First-principles data

Crystal, Space group, Case, Method, Remark, Result, observed
CaO₉P₂V₂, Pnma, -, r2SCAN+U, -, theoretical direct gap E_g^dir 0.92 eV, -
Ni3TeO6, R3, on the r2SCAN+U structure, PBE0, -, theoretical direct gap E_g^dir 4.19 eV, "band gap 2.6 eV (single crystal, optical transmittance)"
SiAsSe, Pnna, -, HSE06+D3, -, theoretical direct gap E_g^dir 2.80 eV; density 4.39 g/cm^3; decomposition energy (negative if stable) -5 meV atom⁻¹, -
Al₃GaP₄, P4̄3m, -, HSE, -, theoretical direct gap E_g^dir 2.31 eV; theoretical band gap with SOC 2.29 eV, -
Br₆LiRbU, P3̄1c, -, HSE, -, theoretical direct gap E_g^dir 3.15 eV, -
Br₈Fe₂V, C2/m, -, HSE, -, theoretical direct gap E_g^dir 1.97 eV, -
MgCdZnAsP, P3m1, -, HSE, -, theoretical direct gap E_g^dir 1.22 eV, -
AlO₃Sm, Pnma, -, HSE, 4f levels left out, theoretical direct gap E_g^dir 6.11 eV; theoretical band gap with SOC 6.06 eV, -
Ca₂MgV₂O₈·2H₂O, P1̄, -, HSE, -, theoretical direct gap E_g^dir 5.51 eV; theoretical band gap with SOC 5.35 eV, -
CFMgO₃Rb, P6̄2m, -, r²SCAN, -, theoretical direct gap E_g^dir 5.60 eV, -
Sr3La2UAs6, C2/m, -, HSE, -, theoretical direct gap E_g^dir 1.19 eV; theoretical band gap with SOC 0.99 eV; theoretical smallest same-k valence-to-conduction gap with SOC 1.04 eV, -
AsMg₄P₂Rb, P4/mmm, -, r2SCAN+rVV10, -, theoretical direct gap E_g^dir 1.80 eV, -
Ca₃Fe₆O₁₆Sn₂, Pm, -, r2SCAN+U, -, theoretical direct gap E_g^dir 1.57 eV; theoretical band gap with SOC 1.57 eV, -
anti-Ruddlesden–Popper As₂Ba₄O, I4/mmm, -, GW (G0W0 from r2SCAN), -, theoretical direct gap E_g^dir 1.62 eV; quasiparticle renormalization factor Z at the VBM 0.75; quasiparticle residue at the bottom of the conduction band 0.77; theoretical band gap with SOC 1.54 eV; theoretical smallest same-k valence-to-conduction gap with SOC 1.54 eV, -
MoO₄P, Pnma, -, HSE, -, theoretical direct gap E_g^dir 3.03 eV, -
CuLaSe₃Sn, Cmcm, -, HSE, -, theoretical direct gap E_g^dir 1.95 eV; theoretical band gap with SOC 1.76 eV; theoretical smallest same-k valence-to-conduction gap with SOC 1.90 eV, -